Simulation summary

At the r2SCAN+rVV10 level, orthorhombic NiVTe2 (No. 64) shows a N(EF) with SOC of 0.29 per eV per atom. According to HSE06, tetragonal Ba2SrCu2HgO6 (No. 123) has a maximum magnitude of the atomic-sphere moment μ(Cu) of 0.65 Bohr magnetons. According to r²SCAN, orthorhombic ZrAlGe (No. 63) has a Zr 4d partial density of states at the Fermi level per eV per Zr atom of 0.79, an Al 3p partial density of states at the Fermi level per eV per Al atom of 0.29, a Ge 4s partial density of states at the Fermi level per eV per Ge atom of 0.036 and a Ge 4p partial density of states at the Fermi level per eV per Ge atom of 0.086. According to r²SCAN, orthorhombic PdSeO3 (No. 62) has a m*h,a of 1.6 m_0, a mh* (∥ c) of 2.1 m_0 and a hole effective mass along the b axis of 3.8 m_0. According to PET-MAD-S 1.6 (machine-learned potential), the (110) surface of V4Mo5 (I4/mmm) (12.9 Å film) has a surface formation energy of 2.83 J/m2. At the r2SCAN+SOC level, hexagonal Cr2P (No. 189) shows a MCA constant of 0.45 MJ/m³, an anisotropy energy E_ani of 0.056 meV per magnetic atom, a magnetocrystalline anisotropy field μ₀H_A of 3.9 T, a κ (magnetic hardness) of 2.58, a theoretical maximum energy product of 17 kJ/m³ and a spin-only magnetisation of 0.29 T. At the r²SCAN level, MgVAsO6 (P-31c) shows a K0 of 145 GPa. At the r²SCAN level, a (112) slab of tetragonal GaVO4 (No. 82) (O termination above GaV, from the bulk band edges) shows a conduction band minimum below the vacuum level of 5.35 eV. According to r2SCAN+rVV10, monoclinic Cs2La2PaSe6 (No. 12) (calculated at 300 K) has a κph of 1.4 W/m·K, a lattice thermal conductivity without isotope scattering of 1.4 W/m·K, a κ_lat (grain size 100 nm) of 1.1 W/m·K, a lattice contribution to the thermal diffusivity of 1.3 mm²/s, a volumetric specific heat at constant volume of 1.07 MJ/(m³ K) and an anharmonic phonon linewidth as a percentage of phonon frequency (weighted by heat capacity) of 1.8. According to r2SCAN+rVV10, an InSe/HfNI van der Waals heterostructure has an interfacial binding energy (Eb) of 13.29 meV Å⁻², an interlayer separation of 3.648 Å and an interfacial dipole step ΔV of 0.10 eV. At the r2SCAN+rVV10 shifted to the HSE06 gap level, CsNbBr3Cl3 (R3m) shows a n(0) of 2.01, an optical dielectric constant of 4.03, a refractive index n (λ = 589 nm) of 2.21, a long-wavelength birefringence of 0.016, a birefringence at a wavelength of 589 nm of 0.076 and a direct absorption edge (α = 1 μm⁻¹) of 2.54 eV. At the MACE-MPA-0 (machine-learned potential) level, tetragonal MnCoSi4 (No. 123) shows a Voigt–Reuss–Hill shear modulus of 89.79 GPa, an E_Hill of 228.9 GPa, an elastic constant C11 of 238.5 GPa, an elastic constant C12 of 111.4 GPa, an elastic constant C13 of 127.9 GPa and an elastic constant C33 of 338.8 GPa. Measurements on Si (Fd-3m) find a volume of 20.02 Å³/atom (diffraction). According to r²SCAN, type-I clathrate Si has a volume per atom of 23.0 Å3/atom. According to r2SCAN with HSE06 band edges, nitrogen on the oxygen site (N_O) in trigonal BaSb2O6 (No. 162) has an ε(+1/0) − Ev of 1.43 eV, an Ec − ε(+1/0) of 3.40 eV, an ε(0/−1) − Ev of 3.00 eV and an Ec − ε(0/−1) of 1.83 eV. According to r2SCAN+SOC, TaPd6Sb (P4/mmm) has a DOS near EF (about ±0.2 eV) of 0.461 states/eV per atom. At the r2SCAN+rVV10 level, non-crystalline SnO2–In2O3–MgO (59 mol% SnO2, 20.5 mol% In2O3, 20.5 mol% MgO) (remark: a learned potential made the glass) shows a harmonic heat capacity at 500 K of 0.465 J/g·K and a harmonic heat capacity at 600 K of 0.480 J/g·K.